- CrVMoO6 (space group Pmn2_1, #31), transition: Curie: r2SCAN+U fit to orders, Monte Carlo Curie temperature by the fit to orders 204 K
- Y2ScInN4 (space group P4mm, #99): PET-OMAD-S (machine-learned potential) volume 13.2 Å³ per atom
- CaH4CdO4, sheet: HSE03 calculated band gap 4.07 eV
- Mo3NiB3 (space group Cmcm, #63): r2SCAN meta-GGA width of the hyperbolic range of photon energy 0.00 eV, chroma C* 6, lightness L* 81, redness a* -1, yellowness b* 6, least plasma energy over polarisations 3.53 eV
- Li3Y(BO3)2 (space group P2_1/c, #14): r2SCAN meta-GGA (remark: without LO-TO splitting) highest zone-center phonon frequency 1322 cm⁻¹
- NbMn6Ga2Ge4 (space group P6/mmm): DFT (PBE) formation energy -0.17 eV per atom
- K2CoCuH6 (space group I4/mmm, #139): HSE06 hybrid DFT calculated least direct gap 2.88 eV
- MgHg (space group Pm-3m): PET-OMAD-S (machine-learned potential) bulk modulus 52 GPa
- GdU2O6F (space group Aem2, #39): r2SCAN meta-GGA (remark: the magnetic order is undecided) largest atomic moment 6.88 μB, magnetisation 0.85 T, lead of parallel spins over the best other order 1 meV per magnetic atom
- (POBr3)2(Br2) (space group P-1): r2SCAN+D4 volume 32.2 Å³ per atom
- lithium hexafluoroniobate (LiNbF6) (space group R-3, #148): r2SCAN+D4 net magnetic moment 0.00 μB per atom
- W2CoB2 (space group Immm, #71): DFT (PBEsol) lattice constant a 3.162 Å, lattice constant b 4.526 Å, lattice constant c 7.047 Å, density 14.76 g/cm³, mean distance to the nearest neighbour 2.091 Å [experiment: a = 3.177 Å (quoted experimental cell, on the paper's own axes)]
- lithium hydride (LiH) (space group P6_3/mmc, #194): the study of doping limits (r2SCAN, against HSE06's band edges) p-type doping limit above the valence-band top 2.10 eV, n-type doping limit below the conduction-band bottom 0.75 eV
- MgPbO3 (space group R-3, #148), under 5 GPa: HSE06@PBE calculated band gap 2.55 eV
- CaSnO2 (space group P4mm): rev-vdW-DF2 formation energy -2.15 eV per atom
- Cs2Ra2V3F12 (space group R-3, #148): r2SCAN+rVV10 (remark: the magnetic order is undecided) largest atomic moment 2.10 μB, magnetisation 0.11 T, lead of parallel spins over the best other order -272.3 meV per magnetic atom
- PtIn6Ga2O8 (space group Fm-3m): r2SCAN+rVV10 density 7.65 g/cm³, energy above competing phases -36 meV/atom, cohesive energy 4.70 eV/atom
- Cu3Au-type MnZn3: r2SCAN meta-GGA density 7.54 g/cm³, energy above competing phases -24 meV/atom, cohesive energy 2.01 eV/atom, states at Fermi level 0.37 per eV per atom
- AcSbTe (space group P4/nmm, #129), wavelength: 633, thickness: 10: r2SCAN+rVV10, from the optical spectrum plasma energy of the free electrons 4.23 eV
- LuTeCl (space group P2_1/m, #11): DFT (PBE) formation energy -1.67 eV per atom
- B2 MgAg (space group Pm-3m, #221): LAK bulk modulus 60 GPa [experiment: bulk modulus 66 GPa]
- K4ZrTe3Se (space group Pnma, #62): r2SCAN+rVV10 density 3.28 g/cm³, energy above competing phases 25 meV/atom, cohesive energy 3.49 eV/atom
- CrWMo2O12 (space group Imm2, #44): DFT-LDA calculated smallest direct gap 0.413 eV
- CdZn2Se3 (space group I-4m2, #119): PBE+D4 calculated smallest direct gap 0.894 eV
- 3R-niobium diselenide, wavelength: 633, thickness: 10: r2SCAN, for the best-conducting or the mean polarisation energy of the lowest plasmon for the best-conducting or the mean polarisation 0.94 eV, photon energy at which transitions between bands give an ε2 of 1 for the best-conducting or the mean polarisation 0.48 eV
- lead suboxide (Pb2O) (space group P4_2/mnm, #136): rev-vdW-DF2 volume 23.2 Å³ per atom [experiment: Pb2O (Pn-3m): volume 25.95 Å³/atom (diffraction)]
- SrHfF6 (space group Fm-3m, #225): HSE06 hybrid DFT calculated band gap 9.26 eV
- LiV3S6 (space group P-1, #2): r2SCAN meta-GGA formation energy -1.16 eV per atom
- B1 calcium selenide, +0.75% uniaxial strain parallel to [001]: DFT (PBEsol) hole mass (harmonic mean over directions) 0.378 m_e, shear modulus (Hill average) 34.42 GPa, Young's modulus (Hill average) 84.32 GPa, energy relative to the unstrained cell 0.453 meV/atom, uniaxial stress, positive in tension 0.810 GPa
- Mg2Bi (space group Amm2, #38), (010) surface, d_slab = 7.1 Å: DFT (PBEsol) density of states within about 0.2 eV of the Fermi level 0.479 states/eV per atom
- gallium arsenate (GaAsO4) (space group C222_1, #20), gap: G0W0: the Bethe-Salpeter equation (on r2SCAN's bands, from G0W0's gap) calculated photon energy of the first bright exciton (counted from G0W0's gap) 6.60 eV
- α-Ti (space group P63/mmc): DFT (PBEsol) lattice constant a 2.896 Å, lattice constant c 4.578 Å, density 4.781 g/cm³, mean distance to the nearest neighbour 2.834 Å, shortest distance from Ti to its first shell of neighbours 2.834 Å, longest distance from Ti to its first shell of neighbours 2.896 Å [experiment: a = 2.95, c = 4.68 Å (cph), density 4.51 g/cm³ (α, hcp, 293 K)]